Computed values

[r2SCAN] Li2SnGeS4 (space group Cm), -1.5% isotropic strain within the (100) plane: mean atomic volume = 21.2 A^3/atom
[DD-r²SCANH] Zn2Hg2SeS3 (space group P1): calculated electronic band gap = 1.83 eV
[rVV10] AgCuNiSn (space group Pmmm): mean atomic volume = 15.8 A^3/atom
[r²SCAN+rVV10] Y5Sb4Te (space group Immm): bare plasma frequency ωpl = 3.09 eV, rms electron group velocity at EF = 7.19 ×10⁵ m/s, ρ0 × λ = 38.4 ×10⁻¹⁶ Ω m², minimum unscreened plasma frequency = 2.84 eV, largest principal plasma frequency = 3.36 eV, electrical resistivity times electron mean free path (ρ·λ) for transport along the best axis = 32.3 ×10⁻¹⁶ Ω m²
[r2SCAN] Sc4IrAg (space group F-43m): reflectance (λ = 450 nm) = 51 %, reflectance (λ = 550 nm) = 60 %, reflectance (λ = 633 nm) = 58 %, reflectance (λ = 650 nm) = 57 %
[r2SCAN] calcium ferrite-type CaAl2O4 (space group Pnma), (001) surface, ending in O over CaO: out-of-plane displacement of outer oxygen atoms (positive away from the slab centre) = -0.10 Å
[r2SCAN] AuAg3 (space group Pmm2) (remark: doubtful): electronic density of states near the Fermi level (within about 0.2 eV) = 0.294 states/eV per atom, avg. Fermi velocity vF = 11.40 10⁵ m/s
[LDA] BaAu (space group Pnma), -0.75% strain applied along the [010] axis: mean atomic volume = 30.7 A^3/atom [expt.: unstrained BaAu (Pnma): volume = 32.83 Å³/atom (diffraction)]
[r2SCAN] Ta3Al3C (space group Fd-3m): ε2 at 0.5 eV excluding the intraband (Drude) term = 43, ε2 at 0.75 eV excluding the intraband (Drude) term = 37, ε2 at 1 eV excluding the intraband (Drude) term = 36, ε2 at 1.25 eV excluding the intraband (Drude) term = 36, ε2 at 1.5 eV excluding the intraband (Drude) term = 30, ε2 at 2 eV excluding the intraband (Drude) term = 22
[r2SCAN] NbCoIr2 (space group Amm2): largest local spin moment inside an integration sphere = 1.56 μB, E(best non-AM order) − E(best AM order) = -52 meV per magnetic atom
[r2SCAN] LuYO3 (space group Pnma): principal EFG component Vzz at the Lu site = 15.0 ×10²¹ V/m², Lu quadrupolar asymmetry parameter ηQ = 0.49, Lu quadrupolar coupling constant CQ (absolute value) = 1262 MHz, Lu NQR frequency ν_NQR (highest line) = 264 MHz, principal EFG component Vzz at the Y site = -11.4 ×10²¹ V/m², Y quadrupolar asymmetry parameter ηQ = 0.76
[r2SCAN] Pt2RhGe (space group P4/mmm): absorptive part ε2 of the interband dielectric function averaged from 800 to 2500 nm = 20
[r²SCAN+rVV10 shifted to the HSE06 gap] CsSiHTeSe (space group Cm): calculated absorption threshold measured from the band-gap energy = 0.17 eV, E_onset (direct absorption, α = 10/μm) = 3.76 eV, direct absorption coefficient at 589 nm = 1.8 per μm, η_max of an ideal 0.5 μm thick solar cell (direct transitions only) = 17.2 %
[r²SCAN+rVV10 with HSE06 band edges] cadmium(II) telluride, Se dopant on a Te site, growth conditions giving the lowest defect formation energy: formation energy for EF in the middle of the band gap = 0.09 eV
[r²SCAN+rVV10] realgar (arsenic monosulfide) (space group P2_1/c): mean atomic volume = 25.0 A^3/atom [expt.: volume = 25.12 Å³/atom (293 K, diffraction)]
[r2SCAN] C15H15NO4S (space group P-1): r2SCAN band gap without spin-orbit coupling = 3.14 eV
[r2SCAN] Gd2Fe17C3 (space group R-3m): bare plasma frequency ωpl = 2.20 eV, rms electron group velocity at EF = 2.10 ×10⁵ m/s, ρ0 × λ = 23.8 ×10⁻¹⁶ Ω m², minimum unscreened plasma frequency = 2.11 eV, largest principal plasma frequency = 2.37 eV, electrical resistivity times electron mean free path (ρ·λ) for transport along the best axis = 21.5 ×10⁻¹⁶ Ω m²
[r2SCAN] Ca3La3Ni4 (space group Amm2): nearest-neighbour spacing d(Ni–Ni) = 2.45 Å, nearest-neighbour bond length d(La–Ni) = 2.92 Å, nearest-neighbour bond length d(Ca–Ni) = 3.09 Å
[HSE12s] BeZn4S3Te2 (space group R3m), (11-20) surface, thickness t = 3.9 Å: surface electron affinity χ = 2.67 eV
[r²SCAN+rVV10 with HSE06 band edges] CsLiHgS2 (space group Cmme), Li on the Hg site, growth conditions giving the lowest defect formation energy: defect formation energy of the +1 charge state for EF at the valence band edge = 0.39 eV, defect formation energy of the 0 charge state for EF at the valence band edge = 1.36 eV, defect formation energy of the -1 charge state for EF at the valence band edge = 2.48 eV
[r²SCAN with HSE06 band edges] GeSi7 (space group P-43m), P dopant on a Ge site, growth conditions giving the lowest defect formation energy: defect formation energy of the +1 charge state for EF at the valence band edge = -0.32 eV, defect formation energy of the 0 charge state for EF at the valence band edge = 0.62 eV
[r²SCAN+SOC] Rb2PtTe2 (space group Immm), negative charge carriers (e⁻) (remark: The undoped crystal's own electrons and holes change the coefficient by 10 μV/K or more up to 10¹⁸ per cm³ at 900 K, and the second set's often at heavier doping and lower temperature too. Those values hang on the gap, and on giving electrons and holes the same relaxation time. r2SCAN usually makes a gap too narrow. HSE06 gives these bands a gap of 1.57 eV): Seebeck coefficient α for a doping density of 1e+18/cm³ at room temperature = -583 uV/K, Seebeck coefficient α for a doping density of 1e+19/cm³ at room temperature = -386 uV/K, Seebeck coefficient α for a doping density of 1e+20/cm³ at room temperature = -194 uV/K, Seebeck coefficient α for a doping density of 1e+21/cm³ at room temperature = -41 uV/K
[HSE06 with r²SCAN's spin-orbit shift] bilayer with MoSi2N4 on top of HfNI: calculated energy gap of HfNI = 1.367 eV, calculated energy gap of MoSi2N4 = 2.396 eV
[HSE06] YFe4Ge2 (space group P4_2/mnm), (100) surface, thickness t = 7.1 Å: magnetization M = 1.58 Bohr magnetons per atom